Computed values

Q: What does r²SCAN give for Ca$_3$Pt$_2$Sn$_7$ (space group No. 65)?
A: The states at the Fermi level per eV per atom of its element (Ca 3d) is 0.30, the states at the Fermi level per eV per atom of its element (Pt 5d) is 0.24, the states at the Fermi level per eV per atom of its element (Sn 5s) is 0.094 and the states at the Fermi level per eV per atom of its element (Sn 5p) is 0.41.

Q: What does HSE06 give for BiIn2Se4 (space group P4/nnc)?
A: The theoretical least direct gap is 2.46 eV, the theoretical band gap with spin-orbit coupling is 1.79 eV and the theoretical least direct gap with spin-orbit coupling is 2.02 eV.

Task: estimate the r²SCAN result for defect chalcopyrite cadmium gallium selenide (space group No. 82).
Answer: bulk modulus 38 GPa
Measurements on CdGa2Se4 (I-4) find a bulk modulus of 41.5 GPa (experimental value quoted from Grzechnik et al.).

Task: estimate the r²SCAN result for NbAu$_3$Zn$_2$ (space group No. 123).
Answer: absorption of a small sphere in water (400 to 700 nm) 18 μm²/μm³ and absorption of a small sphere in water (700 to 1350 nm) 3.6 μm²/μm³

Task: estimate the r²SCAN+rVV10 result for a (130) slab of Rb$_2$MnTe$_2$ (space group No. 72) (top layer Rb, then half a plane of Te and RbTe).
Answer: outer atoms move out from slab middle (Rb) -0.07 Å

Q: What does PBEsol give for the (11-20) surface of AlGeO3 (space group P-31m) (7.3 Å film)?
A: The surface electron affinity is 5.04 eV.

Task: estimate the r²SCAN result for Hf$_5$Mn$_4$Co (space group No. 123).
Answer: states at Fermi level with spin-orbit coupling 0.76 per eV per atom and cohesive energy with spin-orbit coupling 4.86 eV/atom

Task: estimate the r²SCAN+rVV10 result for Rb$_3$La$_2$PuSe$_6$ (space group No. 12).
Answer: mean Bader charge (Rb) 0.79 e, mean Bader charge (La) 1.86 e, mean Bader charge (Pu) 1.76 e and mean Bader charge (Se) -1.31 e

Task: estimate the r²SCAN shifted to the HSE06 gap result for Be$_2$InO$_2$(PO$_4$) (space group No. 15).
Answer: refractive index at 589 nm (along a) 1.66, refractive index at 589 nm (along b) 1.67 and refractive index at 589 nm (perpendicular to the ab plane) 1.72

Q: What does r²SCAN give for La$_6$FeIn$_2$ (space group No. 139) (remark: metallic, and in good metals electrons carry most of the heat)?
A: The bulk over shear modulus is 1.75, the longitudinal sound speed is 3.09 km/s, the transverse sound speed is 1.76 km/s, the mean sound speed is 1.96 km/s, the Debye temperature is 184 K and the minimum lattice thermal conductivity is 0.37 W/(m K).

Task: estimate the r²SCAN+rVV10 result for lizardite-1T (Mg$_3$Si$_2$O$_5$(OH)$_4$) (remark: without LO-TO splitting).
Answer: top optical phonon 3850 cm⁻¹

Q: What does r²SCAN give for CaZrWO6 (space group P-31c)?
A: The mean electron mass is 4.60 electron masses.

Task: estimate the r²SCAN+rVV10 result for GaHSe (space group Cm).
Answer: energy above hull 13 meV/atom, cohesive energy 3.13 eV/atom and density 3.90 g/cm³

Task: estimate the r²SCAN with spin–orbit coupling result for FePt$_7$Cu$_4$ (space group No. 12).
Answer: magnetic anisotropy constant 1.89 MJ/m³, magnetic anisotropy energy 2.0 meV per magnetic atom, magnetic anisotropy field 14 T, magnetic hardness parameter 4.60, bound on the energy product 22 kJ/m³ and spin magnetisation 0.34 T

Task: estimate the r²SCAN with HSE06 band edges result for As$_{\mathrm{Si}}$ in Be$_2$GeSiP$_4$ (space group No. 82) (under the most favorable growth conditions for the defect).
Answer: formation energy with Fermi level at valence band top (charge +1) 0.09 eV, formation energy with Fermi level at valence band top (charge 0) 1.49 eV and formation energy with Fermi level at valence band top (charge -1) 3.34 eV

Task: estimate the r²SCAN result for Ti$_2$Co$_3$Sn$_2$ (space group No. 160) (remark: doubtful: it includes the strain energy of another functional's geometry).
Answer: energy of formation -0.37 eV per atom

Task: estimate the the RPA on the bulk modulus (on r²SCAN's orbitals) result for Cu$_2$ZnSiSe$_2$S$_2$ (space group No. 5).
Answer: bulk modulus by the RPA 81 GPa

Task: estimate the r²SCAN result for Sr$_2$PdSi$_2$ (space group No. 12).
Answer: resistivity times mean free path along worst axis 104 ×10⁻¹⁶ Ω m²

Task: estimate the HSE06 result for aluminum diffusing interstitially in zinc blende ZnS (1+ charge state) (remark: this method missed its lab check).
Answer: migration barrier (in all three dimensions) 0.77 eV

Q: What does OFR2 give for Al$_8$N$_4$AsP$_3$ (space group No. 8) (+1.5% [010] uniaxial strain)?
A: The theoretical band gap is 0.19 eV.

Q: What does r²SCAN give for TaNbMo$_2$C$_4$ (space group No. 8)?
A: The density is 9.754 g/cm³, the mean distance to the nearest neighbour is 2.191 Å, the mean distance from Ta to its 6 nearest neighbours is 2.240 Å and the mean distance from Mo to its 6 nearest neighbours is 2.222 Å.

Task: estimate the r²SCAN result for ScNiSi$_2$ (space group No. 71).
Answer: states at the Fermi level 0.36 per eV per atom

Task: estimate the r²SCAN+rVV10 result for MnPt$_3$Se$_8$ (space group No. 166) (at T = 600 K).
Answer: frequency below which heat is carried (50%) 47 cm-1 and frequency below which heat is carried (90%) 85 cm-1

Q: What does r²SCAN give for MgRuSb (space group No. 62)?
A: The states at Fermi level with spin-orbit coupling is 0.50 per eV per atom.

Task: estimate the r²SCAN with HSE06 band edges result for Pr$_{\mathrm{K}}$ in KSnO(PO$_4$) (space group No. 33) (4a site at x = 0.13, y = 0.78, z = 0.26, growth conditions giving the lowest defect formation energy) (remark: further charges may be stable).
Answer: formation energy with Fermi level at valence band top (charge +2) -4.17 eV and formation energy with Fermi level at valence band top (charge 0) 3.44 eV

Q: What does HSE06 give for Na$_{\mathrm{i}}$ in glassy Hf$_{16.67}$Si$_{16.67}$O$_{66.67}$ (at.%) (remark: this method failed its lab check; a learned potential made the glass; the carrier often lies away from the defect)?
A: The standard deviation over sites of the transition level above valence band (+1/0) is 0.17 eV.

Q: What does r²SCAN give for Ag3GeS4 (space group I-42m)?
A: The resistivity times mean free path along worst axis is 30.5 ×10⁻¹⁶ Ω m².

Task: estimate the r²SCAN+rVV10, for its lowest face result for Zr$_3$O$_2$ (space group No. 166).
Answer: surface energy 1.19 J/m² and work function 4.10 eV

Q: What does r²SCAN give for a dilute Sn solute in B2 CoAl (space group Pm-3m) (remark: it replaces Al; with a chemical potential of -1.07 eV for the replaced atom)?
A: The heat of solution from its element is 1.06 eV.

Task: estimate the r²SCAN+rVV10 result for monoclinic UY2Cs2Se6 (space group C2/m).
Answer: volume 34.6 Å³ per atom

Task: estimate the r²SCAN result for RhIr$_3$Si$_4$ (space group No. 6).
Answer: states at the Fermi level per eV per atom of its element (Rh 4d) 0.26, states at the Fermi level per eV per atom of its element (Ir 5d) 0.24 and states at the Fermi level per eV per atom of its element (Si 3p) 0.075

Q: What does r²SCAN with HSE06 band edges give for F on O's site in Au3ScO6 (space group P-1) (site 2i at 0.24 0.69 0.15, in equilibrium with the phases into which the crystal would decompose) (remark: further charges may be stable)?
A: The formation energy with Fermi level at valence band top (charge +1) is 0.59 eV and the formation energy with Fermi level at valence band top (charge 0) is 1.95 eV.